Formula, Space group, System, Theory, Result, measured
Ba6AmCl2F12, "P-6, no. 174", -, r²SCAN, electron mass (in the ab plane) 0.73 m_e; electron mass (along c) 0.47 m_e, -
Ca3CrN3, "Cmcm, no. 63", -, r²SCAN, density 3.30 g/cm³; energy above competing phases -51 meV/atom; cohesive energy 4.53 eV/atom, -
Mn2VO5, "C2/c, no. 15", T = 300 K, r²SCAN+U, cubic forces at classical thermal displacements percent of harmonic 16; four phonon percent of heat carrying phonons scattering 12; tunnelling percent of conductivity 18, -
C5H10Br2O2, "P21/c, no. 14", -, r²SCAN+rVV10, volume 10.3 Å³/atom, "volume = 10.78 Å³/atom (173 K, diffraction)"
BaF2 (110)/BaCl2 (100) interface, -, -, r²SCAN+rVV10, work of separation 0.36 J/m²; shortest distance across 2.50 Å; interface dipole -1.96 eV, -
Ca2HgNP, "P4/mmm, no. 123", -, PET-OMAD-S (machine-learned potential), lowest optical phonon at the zone centre (negative if imaginary) -71.92 cm⁻¹, -
CaCoSi3, "Cmmm, no. 65", -, r²SCAN, mean interband ε2 from 800 to 2500 nm 24, -
Mo4Cu3, "Fmmm, no. 69", -, vdW-DF2, density of states within about 0.2 eV of the Fermi level 0.637 states/eV per atom, -
Pd5Zn2As, Pbam, -, r²SCAN, "electrons per atom (filled shells, As 4p) 3.5; band centre from the Fermi level (filled shells, As 4p) -5.03 eV", -
rutile GeO2, -, "Si hopping between interstitial positions, 4+ charge state", HSE06, migration barrier (along [0 0 1]) 0.90 eV, -
SrRu(BO3)2, "R-3, no. 148", -, r²SCAN, field gradient Vzz (O) 8.17 ×10²¹ V/m²; field gradient's asymmetry (O) 0.99; quadrupole coupling size (O) 5.06 MHz; highest NQR line (O) 1.34 MHz, -
Pb2Pa2O7, Cmmm, -, r²SCAN, mean Bader basin volume (Pb) 21.7 Å³; mean Bader basin volume (Pa) 15.8 Å³; mean Bader basin volume (O) 13.6 Å³, -
KRuF6, "R-3m, no. 166", -, r²SCAN, mean spins with what they induce (Ru) 3 μB, -
Y2Co12P7, "P-6, no. 174", -, r²SCAN, nearest neighbours (Co–P) 2.11 Å; nearest neighbours (Y–P) 2.81 Å, -
CaHAsO4·2H2O, "Cc, no. 9", -, r²SCAN+rVV10, gap slope with pressure 46.1 meV/GPa; computed gap slope with log volume -2.31 eV; computed least direct gap slope with log volume -2.49 eV; hydrostatic bulk modulus 50.2 GPa, -
PbTeWO6, "P3, no. 143", -, PBEsol, static permittivity 34.9, -